{"formula": "Na2CeMnS4", "sg": "Imma", "xc": "r2SCAN", "volume [Å³ per atom]": 21}
{"formula": "MnRhBi3", "sg": "Cmmm", "xc": "r²SCAN+rVV10", "volume [Å³ per atom]": 25}
{"formula": "Rb2TlScF6", "sg": "R-3", "xc": "r2SCAN", "volume [Å³ per atom]": 19}
{"formula": "K2NaBi", "sg": "F-43m", "xc": "r2SCAN", "volume [Å³ per atom]": 35}
{"formula": "La3Mn2Sn7", "sg": "Cmmm", "xc": "r2SCAN", "volume [Å³ per atom]": 27}
{"formula": "ScCu3O6", "sg": "Cmmm", "case": "-1% uniaxial strain along [010]", "xc": "SevenNet-0 (machine-learned potential)", "volume [Å³ per atom]": 10}
{"formula": "AcTa2O6", "sg": "Cmmm", "xc": "r²SCAN+rVV10", "volume [Å³ per atom]": 14}
{"formula": "Be2AlGe2N5", "sg": "P-3m1", "xc": "r2SCAN", "volume [Å³ per atom]": 9}
{"formula": "ordered GaAs0.5P0.5", "sg": "Pca21", "case": "superlattice with 2/2 periodicity", "xc": "HSE03", "volume [Å³ per atom]": 22}
{"formula": "ordered CdSe0.5Te0.5", "sg": "P-4m2", "case": "uniaxially strained by -2.25% along [001]", "xc": "HSE06", "volume [Å³ per atom]": 32}
{"formula": "ThCr2Si2-type BaPd2As2", "sg": "I4/mmm", "xc": "AM05", "volume [Å³ per atom]": 21}
{"formula": "NbAgCo4", "sg": "F-43m", "xc": "LDA", "remark": "doubtful", "volume [Å³ per atom]": 12}
{"formula": "CaPb4Se3S2", "sg": "Cm", "xc": "PET-OMat-S (machine-learned potential)", "volume [Å³ per atom]": 28}
{"formula": "Ra2AsI", "sg": "R-3m", "xc": "r²SCAN+rVV10", "volume [Å³ per atom]": 45}
{"formula": "TiAs2O7", "sg": "C2/c", "xc": "HSE06", "volume [Å³ per atom]": 13, "measured": "volume = 12.46 Å³/atom (298 K, diffraction)"}
{"formula": "NbIr4", "sg": "I4/m", "xc": "MS1", "volume [Å³ per atom]": 14}
{"formula": "MgCo3Ga2", "sg": "P4/mmm", "xc": "r2SCAN", "volume [Å³ per atom]": 12}
{"formula": "La2B5", "sg": "P21/c", "xc": "r2SCAN", "volume [Å³ per atom]": 14}
{"formula": "SmVSb3", "sg": "Pbcm", "case": "NSP calculation", "xc": "r2SCAN", "volume [Å³ per atom]": 24}
{"formula": "ordered Sr0.5Ca0.5F", "sg": "R-3m", "xc": "PBEsol", "volume [Å³ per atom]": 22}
{"formula": "Ag3MnF7", "sg": "Cm", "xc": "PBEsol", "volume [Å³ per atom]": 14}
{"formula": "Mn3Ir3Co3Pb2Si", "sg": "Imm2", "xc": "PBEsol", "volume [Å³ per atom]": 14}
{"formula": "TlGeSbBr6", "sg": "P312", "xc": "r2SCAN", "volume [Å³ per atom]": 36}
{"formula": "KGaGeSe2S2", "sg": "C2", "xc": "r2SCAN", "volume [Å³ per atom]": 28}